Simulation summary

DFT (r2SCAN) run on Ga4CuPdSc2 in Amm2 finished: ħΩ_p = 3.4 eV, v_F,rms = 0.48 ×10⁶ m/s, logarithmic moment ω_ln of the Eliashberg function = 16 meV, root-mean-square phonon energy ħω_2 weighted by electron–phonon coupling = 19 meV, λ⟨(ħω)²⟩ = 96 meV², phonon energy ħω where cumulative λ(ω) reaches λ/2 = 18 meV
DFT (r2SCAN) run on LaOsGe3 in I4mm finished: ħΩ_p = 3.7 eV, v_F,rms = 0.53 ×10⁶ m/s, Fermi-level density of states g(E_F) summed over spin = 0.39 per eV per atom, electron-phonon coupling strength = 0.39, transport electron-phonon coupling constant = 0.40, phonon energy at 50% of the integrated transport EPC strength λ_tr = 14 meV
DFT (r2SCAN) run on Ti3Se in Cmcm finished: ħω_p,a = 2.2 eV, plasma frequency along the b axis = 2.3 eV, Drude plasma energy ħω_p in the c direction = 2.3 eV
PBEsol with spin–orbit coupling run on PtMg2 in I4/mcm finished: ħΩ_p = 4.6 eV, v_F,rms = 0.70 ×10⁶ m/s, logarithmic moment ω_ln of the Eliashberg function = 16 meV, root-mean-square phonon energy ħω_2 weighted by electron–phonon coupling = 22 meV, λ⟨(ħω)²⟩ = 86 meV², phonon energy ħω where cumulative λ(ω) reaches λ/2 = 19 meV
DFT (r2SCAN) run on BiCa in P63/mmc finished: ħω_p,a = 1.6 eV, Drude plasma energy ħω_p in the c direction = 7.9 eV
DFT (r2SCAN) run on antiperovskite InLa3N in Pm-3m finished: ħΩ_p = 3.1 eV, v_F,rms = 0.47 ×10⁶ m/s, Fermi-level density of states g(E_F) summed over spin = 0.44 per eV per atom, electron-phonon coupling strength = 0.33, transport electron-phonon coupling constant = 0.34, phonon energy at 50% of the integrated transport EPC strength λ_tr = 13 meV
DFT (r2SCAN) run on tetragonal Ta in P-421m finished: ħω_p,a = 1.8 eV, Drude plasma energy ħω_p in the c direction = 2.0 eV [observed: Ta (Im-3m): plasma energy = 6.2 eV, plasma energy = 7.2 eV (295 K, Drude fit)]
DFT (r2SCAN) run on AlSr2Si3 in Imm2 finished: ħΩ_p = 3.9 eV, v_F,rms = 0.63 ×10⁶ m/s, logarithmic moment ω_ln of the Eliashberg function = 18 meV, root-mean-square phonon energy ħω_2 weighted by electron–phonon coupling = 24 meV, λ⟨(ħω)²⟩ = 280 meV², phonon energy ħω where cumulative λ(ω) reaches λ/2 = 19 meV
DFT (r2SCAN) run on Cu4Hf3Si2 in P-62m finished: ħΩ_p = 2.5 eV, v_F,rms = 0.31 ×10⁶ m/s, logarithmic moment ω_ln of the Eliashberg function = 17 meV, root-mean-square phonon energy ħω_2 weighted by electron–phonon coupling = 22 meV, λ⟨(ħω)²⟩ = 130 meV², phonon energy ħω where cumulative λ(ω) reaches λ/2 = 17 meV
DFT (r2SCAN) run on NbPd8 in I4/mmm finished: ħΩ_p = 4.8 eV, v_F,rms = 0.46 ×10⁶ m/s, Fermi-level density of states g(E_F) summed over spin = 0.62 per eV per atom, electron-phonon coupling strength = 0.17, transport electron-phonon coupling constant = 0.17, phonon energy at 50% of the integrated transport EPC strength λ_tr = 16 meV
DFT (r2SCAN) run on D023 Al3Ti finished: ħΩ_p = 4.0 eV, v_F,rms = 0.54 ×10⁶ m/s, logarithmic moment ω_ln of the Eliashberg function = 31 meV, root-mean-square phonon energy ħω_2 weighted by electron–phonon coupling = 34 meV, λ⟨(ħω)²⟩ = 180 meV², phonon energy ħω where cumulative λ(ω) reaches λ/2 = 32 meV
DFT (r2SCAN) run on Zr3GaN in Cmcm finished: ħω_p,a = 5.4 eV, plasma frequency along the b axis = 2.2 eV, Drude plasma energy ħω_p in the c direction = 3.2 eV
DFT (r2SCAN) run on YbAuBi in P63mc finished: ħΩ_p = 1.7 eV, v_F,rms = 0.32 ×10⁶ m/s, logarithmic moment ω_ln of the Eliashberg function = 5.4 meV, root-mean-square phonon energy ħω_2 weighted by electron–phonon coupling = 7.3 meV, λ⟨(ħω)²⟩ = 15 meV², phonon energy ħω where cumulative λ(ω) reaches λ/2 = 5.0 meV
DFT (r2SCAN) run on PdNiSi2 in P21/m finished: ħΩ_p = 5.2 eV, v_F,rms = 0.68 ×10⁶ m/s, Fermi-level density of states g(E_F) summed over spin = 0.30 per eV per atom, electron-phonon coupling strength = 0.33, transport electron-phonon coupling constant = 0.38, phonon energy at 50% of the integrated transport EPC strength λ_tr = 17 meV
DFT (r2SCAN) run on Sc2AsSe in P63/mmc finished: ħω_p,a = 4.2 eV, Drude plasma energy ħω_p in the c direction = 2.0 eV
DFT (r2SCAN) run on Cu4Ge in I4/m finished: ħω_p,a = 7.3 eV, Drude plasma energy ħω_p in the c direction = 7.0 eV